Experimental results

Task: give the experimental result for PbSnF4 (tetragonal, P4/nmm, Z = 2).
Answer: unit cell volume 203.3 Å³

Task: give the experimental result for YH2 (CaF2 type, Fm-3m, 12 atoms per cell).
Answer: unit cell volume 140.9 Å³

Q: What unit cell volume has been measured for CeN (NaCl type, Fm-3m, 8 atoms per cell)?
A: 126.7 Å³.

Q: What unit cell volume has been measured for CuS (covellite, P63/mmc, 12 atoms per cell, single crystal, single-crystal XRD)?
A: 204.4 Å³.

Q: What unit cell volume has been measured for CoTiO3 (ilmenite type, R-3, hexagonal axes, Z = 6, 298 K, X-ray diffraction)?
A: 309.3 Å³.

Task: give the experimental result for SmPS4 (I41/acd, 96 atoms per cell, diffraction).
Answer: unit cell volume 2233 Å³

Task: give the experimental result for ScRu2 (MgZn2 type (C14), P63/mmc, Z = 4).
Answer: unit cell volume 199.2 Å³

Task: give the experimental result for TbSF (P4/nmm, Z = 2, diffraction).
Answer: unit cell volume 99.28 Å³